Calculated properties

When monoclinic Co1 Ni2 Pt1 Si4 (Pm) is calculated with LDA (remark: doubtful: it includes the strain energy of another functional's geometry), the formation energy is -0.65 eV per atom.
We ran HSE06 on TiSiCSn (R3m) and found that its formation energy is 0.59 eV per atom.
We ran r2SCAN+rVV10 on DyOI (P4/nmm) and found that its formation energy is -3.08 eV per atom.
We ran optB88-vdW on monoclinic Cd5 Se6 Sr1 (C2/m) (remark: doubtful: it includes the strain energy of another functional's geometry) and found that its formation energy is -0.78 eV per atom.
When cubic Ca1 Cd1 (Fd-3m) is calculated with rVV10 (remark: doubtful: it includes the strain energy of another functional's geometry), the formation energy is -0.24 eV per atom.
We ran r2SCAN on monoclinic Bi1 O2 (C2/c) and found that its formation energy is -1.13 eV per atom.
We ran r2SCAN+rVV10 on monoclinic Bi2 F7 (P2_1/m) and found that its formation energy is -2.42 eV per atom.
We ran r2SCAN on rhombohedral Li2 Pt3 Sb2 (R3m) and found that its formation energy is -0.60 eV per atom.
We ran LDA on tetragonal Ni2 Pd1 Si2 (P4/mbm) and found that its formation energy is -0.62 eV per atom.
When cubic Li3 O4 P1 (P-43m) is calculated with HSE06, the formation energy is -2.40 eV per atom. As measured, Li3 O4 P1 (Pmn21) has a formation enthalpy of -2096 kJ/mol (powder, 298.15 K, evaluated thermochemical data).
We ran r2SCAN on orthorhombic B1 Ga3 O6 (Pnma) and found that its formation energy is -2.19 eV per atom.
We ran PBEsol on monoclinic Ag2 Au1 F6 Ga1 (C2/m) and found that its formation energy is -1.53 eV per atom.